Simulation summary

With r2SCAN+rVV10, we obtain for K3Ce2VSe6 in C2/m a formation energy from the elements of -1.7 eV per atom.
With SCAN+rVV10, we obtain for tetragonal Ta8Pt in I4/mmm (remark: doubtful: it includes the strain energy of another functional's geometry) a formation energy from the elements of -0.2 eV per atom.
With DFT (r2SCAN), we obtain for orthorhombic MnCoB2 in Pmc21 a formation energy from the elements of -0.3 eV per atom.
With DFT (r2SCAN), we obtain for cubic Ca2Pd6B in Fm-3m a formation energy from the elements of -0.7 eV per atom.
With DFT (r2SCAN), we obtain for rhombohedral Zr2VAl3 in R-3m a formation energy from the elements of -0.5 eV per atom.
Calculations on vacancy-ordered double perovskite Rb2SnCl6 with r2SCAN+SOC yield a formation energy from the elements of -1.8 eV per atom. When it is measured, the formation enthalpy is -1529 kJ/mol (single crystal, 298 K).
Calculations on monoclinic Y2RhSn in P21/m with PET-MAD-S 1.6 (machine-learned potential) yield a formation energy from the elements of -0.9 eV per atom.
Calculations on tetragonal Ni15Al4Si in P4/mmm with DFT (r2SCAN) yield a formation energy from the elements of -0.4 eV per atom.
Calculations on orthorhombic ordered Ta0.5Nb0.5B2 in Cmmm with r2SCAN+SOC yield a formation energy from the elements of -0.7 eV per atom.
Calculations on monoclinic BaB2S4 in Cc with DFT (r2SCAN) yield a formation energy from the elements of -1.2 eV per atom.
Calculations on hexagonal RhCo5 in P-62m with r2SCAN+rVV10 yield a formation energy from the elements of 0.0 eV per atom.
With rev-vdW-DF2, we obtain for HfTa2VC2 in Pm (remark: doubtful: it includes the strain energy of another functional's geometry) a formation energy from the elements of -0.6 eV per atom.
With hybrid DFT (HSE06), we obtain for rhombohedral CaIn2CdCl6 in R3 a formation energy from the elements of -1.5 eV per atom.
With DFT (r2SCAN), we obtain for hexagonal Sc6NiAl2 in P-62m a formation energy from the elements of -0.4 eV per atom.
With SevenNet-0 (machine-learned potential), we obtain for RbLiSO4 in F-43m a formation energy from the elements of -1.9 eV per atom.
Calculations on tetragonal Sn2ZrO4 in P42/mbc with r2SCAN+D3(BJ)-ATM yield a formation energy from the elements of -2.3 eV per atom.
With DFT (r2SCAN), we obtain for cubic Rh12GaB6 in Im-3 a formation energy from the elements of -0.3 eV per atom.
Calculations on orthorhombic La3SbN2 in Cmcm with DFT (r2SCAN) yield a formation energy from the elements of -1.5 eV per atom.
With DFT (r2SCAN), we obtain for orthorhombic PbV2O6 in Pbcn a formation energy from the elements of -2.3 eV per atom. Experiment gives PbV2O6 (Pnma) a formation enthalpy of -1842 kJ/mol (room-temperature solution calorimetry).
With DFT (r2SCAN), we obtain for orthorhombic MgRh2P in Cmcm a formation energy from the elements of -0.7 eV per atom.
Calculations on monoclinic Mg5ZnSe6 in Cm with DFT-PBEsol yield a formation energy from the elements of -1.1 eV per atom.
With hybrid DFT (HSE06), we obtain for monoclinic NiAu2 in C2/m (remark: doubtful: it includes the strain energy of another functional's geometry) a formation energy from the elements of 0.0 eV per atom.
With MACE-MPA-0 (machine-learned potential), we obtain for orthorhombic Li2SiSe2S in Cmc21 a formation energy from the elements of -0.9 eV per atom.
Calculations on CaBi2O4 in C2/m with SevenNet-0 (machine-learned potential) yield a formation energy from the elements of -1.8 eV per atom.
With rMS-RPBEl, we obtain for orthorhombic FeRuSi4 in Pmma ((2,2) superlattice) a formation energy from the elements of -0.4 eV per atom.
With DFT (r2SCAN), we obtain for monoclinic Mg4Pd4Si3 in C2/c a formation energy from the elements of -0.6 eV per atom.
Calculations on tetragonal ordered NiS0.5Se0.5 in I-4m2 with SCAN (remark: doubtful: it includes the strain energy of another functional's geometry) yield a formation energy from the elements of -0.3 eV per atom.
Calculations on RbMg2BO3Br2 in R32 with DFT-PBEsol yield a formation energy from the elements of -2.3 eV per atom.
With LDA+SOC, we obtain for Zr2NbPd in P4/mmm (remark: doubtful: it includes the strain energy of another functional's geometry) a formation energy from the elements of -0.3 eV per atom.
With r2SCAN+rVV10, we obtain for 3R-MoSeS a formation energy from the elements of -0.9 eV per atom.
Calculations on monoclinic BaPtO3 in C2/m with DFT (r2SCAN) yield a formation energy from the elements of -1.7 eV per atom.
With DFT (r2SCAN), we obtain for cubic Mg3Rh3Si8 in F-43m a formation energy from the elements of -0.4 eV per atom.